Computed values

With r2SCAN, we obtain for Sr3Au3Al2 [Cmcm, #63] a small-sphere absorption in water over the 400–700 nm range of 26 μm²/μm³ and a small-sphere absorption in water over the 700–1350 nm range of 5.1 μm²/μm³. With r2SCAN, we obtain for Y2HfNbN4 [P2/m, #10] a ρ × λ (worst axis) of 15.2 ×10⁻¹⁶ Ω m². Calculations on Rb2NaUCl8 [P2/m, #10] with r2SCAN+U yield an E_form of -1.97 eV/atom. Calculations on L12 ZrPt3 [Pm-3m] (-0.75% biaxial strain in the (001) plane) with r2SCAN+rVV10 yield an average volume per atom of 16.1 Å³/atom. When unstrained ZrPt3 (Pm-3m) is measured, the volume is 15.88 Å³/atom (diffraction). Calculations on SrY4Se5 [C2/m] with r2SCAN+rVV10 yield an E_form of -2.09 eV/atom. With r2SCAN, we obtain for orthorhombic bismuth metasilicate [Cmc2_1, #36] ([001], [010] shear strain component = +2.4%) a lowest zone-center optical phonon frequency (negative if imaginary) of 56.48 1/cm, a mean electronic dielectric constant ε∞ of 4.549 and a n∞ (orientational average) of 2.133. With r2SCAN, we obtain for TiSiAs [P4/nmm, #129] a bulk elastic modulus of 135 GPa. With r2SCAN+rVV10, we obtain for Cu3TaTe4 [P-43m] an average volume per atom of 25.7 Å³/atom. With r2SCAN, we obtain for LaNiAl5 [P4/mmm, #123] a reflectance trough wavelength of 650 nm and a R at the reflectance dip of 51 %. Calculations on CsTlUTe3 [P2_1/m, #11] with r2SCAN+rVV10 yield an average volume per atom of 40.0 Å³/atom. Calculations on Hf2WFe5B2 [P4/mbm, #127] with r2SCAN yield a nearest-neighbour bond length d(Fe–B) of 2.08 Å, a nearest-neighbour bond length d(W–Fe) of 2.50 Å and a nearest-neighbour bond length d(Hf–B) of 2.59 Å. With SCAN+rVV10, we obtain for Pb2In2STe4 [P-3m1, #164] an average volume per atom of 30.8 Å³/atom. Calculations on a-ITO (Sn:In = 52:48) with r2SCAN+rVV10 (remark: a learned potential made the glass) yield a harmonic lattice specific heat CV at 500 K of 0.427 J/g·K and a harmonic lattice specific heat CV at 600 K of 0.441 J/g·K. With r2SCAN+D3(BJ), we obtain for TeOF2 [Pca2_1, #29] a lowest zone-center optical phonon frequency (negative if imaginary) of 28.20 1/cm. With LDA, we obtain for Al2AsSbO8 [Cmmm] a lowest zone-center optical phonon frequency (negative if imaginary) of 157.0 1/cm, a mean electronic dielectric constant ε∞ of 4.019 and a n∞ (orientational average) of 2.005. Calculations on Zr3S5Se [Cm, #8] with r2SCAN (remark: doubtful: it includes the strain energy of another functional's geometry) yield an E_form of -1.78 eV/atom.